Computed values

SiSeS (space group Cmmm), T = 300 K | r2SCAN+rVV10 | phonon thermal conductivity along the a axis 0.96 W/m-K | κ_lat (b axis) 0.68 W/m-K | c-axis lattice thermal conductivity 21 W/m-K
Nb2BaCs2O7 (space group C2/m) | r²SCAN | electric field gradient V_zz at Cs 6.59 ×10²¹ V/m² | Cs-site field-gradient asymmetry parameter 0.02 | magnitude of C_Q(Cs) 0.547 MHz | highest Cs NQR frequency 0.117 MHz | electric field gradient V_zz at Ba 1.77 ×10²¹ V/m² | Ba-site field-gradient asymmetry parameter 0.12
C0.91H0.09 glass (2.276 g/cc) | r2SCAN+rVV10 (remark: a learned potential made the glass; this method failed its lab check; its conductivities tend to be low) | k_AF (T = 600 K) 2.38 W/m-K
Co4BiO8 (space group C2/m) | r2SCAN+U | Curie transition temperature 46 K | T_ord (mean field) 63 K | θ_CW 63 K | spin-wave bandwidth 55 meV | spin wave stiffness parameter D_sw 166 meV Å² | exchange stiffness A 0.44 pJ/m
MnZn3Se4 (space group I-42m), T = 300 K | r²SCAN | lattice thermal conductivity 13 W/m-K | lattice thermal conductivity κ_l in the absence of isotopic disorder 13 W/m-K | lattice thermal conductivity at a grain size of 100 nm 5.7 W/m-K | lattice component of thermal diffusivity 7.7 mm²/s | heat capacity at constant volume (C_v) 1.68 MJ/(m³ K) | anharmonic linewidth/frequency (heat-capacity-weighted, %) 1.1
SnNaCsF6 (space group P312) | r²SCAN | effective mass of electrons 0.73 m_0
CuAg2F4 (space group Cmmm) | r2SCAN+U | average net Bader charge per Ag atom 0.76 e | average net Bader charge per Cu atom 1.39 e | average net Bader charge per F atom -0.73 e
Te2SO7 (space group Pmn2_1) | r2SCAN+rVV10 | electron occupation of the 2p subshell per oxygen atom 4.9 | normalized first moment of the occupied O 2p projected density of states about the VBM -3.17 eV
SnTiBa2O6 (space group P4/mmm), -0.75% axial strain in the [001] direction | rigid-ion Morse (force field) | energy difference ΔE with respect to the unstrained lattice 0.435 meV/atom | uniaxial normal stress (compression negative) -1.399 GPa
D8m Mo5Si3 | r²SCAN | real part of the dielectric constant at a wavelength of 633 nm 1.0 | imaginary part of the dielectric constant at a wavelength of 633 nm 22
PdCdCs2Cl6 (space group I4/mmm) | r2SCAN+rVV10 shifted to the HSE06 gap | n(0) 2.02 | optical dielectric constant 4.10 | refractive index at 589 nm 2.40 | zero-frequency electronic birefringence Δn(0) 0.026 | optical birefringence at 589 nm 0.309 | direct absorption onset at α = 1 μm⁻¹ 2.26 eV
La3AgSiSe7 (space group P63), at 600 K | r²SCAN | phonon thermal conductivity along the a axis 0.71 W/m-K | κ_lat (b axis) 0.71 W/m-K | c-axis lattice thermal conductivity 1.0 W/m-K
double perovskite YBa2SbO6 (space group Fm-3m), vacant yttrium site (VY) | r2SCAN with HSE06 band edges | unpaired electron number in the q = +3 state 0.00 | unpaired electron number in the q = +2 state 1 | unpaired electron number in the q = +1 state 2 | unpaired electron number in the q = -2 state 1 | unpaired electron number in the q = -3 state 0.00
CuNbO3 (space group P21/c) | PBEsol (remark: without LO-TO splitting) | highest optical phonon frequency at Γ 793 cm^-1
Sr2PtRhN2 (space group Pmmm) | r²SCAN | C44 36.6 GPa | C55 32.4 GPa | C66 26.5 GPa
C5P4 (space group R3c) | PET-MAD-S 1.6+D3(BJ) (machine-learned potential) | bulk modulus K 4 GPa
UCoTlS3 (space group Cmcm) | r²SCAN | Tl 6s partial density of states at the Fermi level per eV per Tl atom 0.001 | Tl 6p partial density of states at the Fermi level per eV per Tl atom 0.023 | Co 3d partial density of states at the Fermi level per eV per Co atom 0.17 | U 6d partial density of states at the Fermi level per eV per U atom 0.11 | U 5f partial density of states at the Fermi level per eV per U atom 1.08 | S 3p partial density of states at the Fermi level per eV per S atom 0.044
Fe8PtGa7Te8O48 (space group P312) | HSE06 (remark: the magnetic order is undecided) | largest atom-resolved magnetic moment 4.13 μB | volume magnetization μ_0M 0.02 T
C7H7IO (space group Pca2_1) | r2SCAN+SOC | spin splitting of the valence band 0.00 meV | conduction-electron spin splitting 0.00 meV | spin-splitting coefficient α_CB 0.07 eV Å
Ir9Ti2Sc (space group P4/mmm) | r²SCAN | elastic shear modulus 159 GPa | tensile modulus 405 GPa | Poisson's ratio (μ) 0.27 | calculated density 17.8 g/cc | bulk modulus −V(∂P/∂V) 298 GPa | elastic anisotropy (universal index) 0.82
Bi2Te3-type In2Te3 (space group R-3m) | optB86b-vdW | magnetization M 0.00 μB per atom
Ni16La7 (space group I-42m) | r²SCAN | La 5d partial density of states at the Fermi level per eV per La atom 0.47 | La 4f partial density of states at the Fermi level per eV per La atom 0.047 | Ni 3d partial density of states at the Fermi level per eV per Ni atom 0.38
ScNi4Sn (space group F-43m), (111) surface, ending in Sn over Ni and, on the other side, ending in 3 Ni over Sc | r²SCAN | averaged surface energy E_surf 1.65 J m⁻² | average tensile surface stress (τ_11 + τ_22)/2 1.2 N/m
Ba2Ca3Si2N6 (space group C2/c) | r²SCAN | ΔH_f -1.27 eV/atom
UP4S12 (100) surface (space group I4_1/a), top layer PS, then S | r2SCAN+rVV10 | surface energy γ 0.24 J m⁻²
V2AuO6 (space group P-1) | r2SCAN+U and HSE06 | frequency of the most intense IR-active phonon 481 cm^-1 | intensity of the strongest IR band 2959 km/mol | sum of infrared (IR) band intensities 10683 km/mol | maximum polar LO phonon wavenumber 952 cm^-1
RhFe2Ta (space group I4/mmm), lattice fixed to that of CrFe2Rh | PBEsol | DOS within ~0.2 eV of E_F 1.076 states/eV per atom | Fermi velocity averaged over the Fermi surface 3.091 10⁵ m/s | spin polarization around the Fermi energy -17.00 % | maximum site-projected spin moment 0.752 μB
CaHF (space group Pmmn) | HSE06 | calculated bandgap energy 3.82 eV
Mo4BiCs5O16 (space group C2/c), bismuth-on-molybdenum antisite (BiMo), 8f site at (0.21, 0.31, 0.64) | HSE06 | (2+/3+) defect level above the top of the valence band 1.02 eV | (2+/3+) defect level below the bottom of the conduction band 3.85 eV | (-/0) defect level above the top of the valence band 2.12 eV | (-/0) defect level below the bottom of the conduction band 2.75 eV
Heusler TiNi2Ga (space group Fm-3m) | PBEsol | V/N 12.3 A^3/atom; vs expt.: volume = 12.71 Å³/atom (diffraction)
Mg3HfPt12 (space group P4/mmm) | r²SCAN | C11 307 GPa | C12 171 GPa | C13 171 GPa | C33 300 GPa | C44 117 GPa | C66 119 GPa
SnAu6Ba2Si (space group R-3m) | r²SCAN | Bader volume averaged over Ba sites 28.5 Å^3 | Bader volume averaged over Au sites 26.7 Å^3 | Bader volume averaged over Sn sites 23.0 Å^3 | Bader volume averaged over Si sites 10.6 Å^3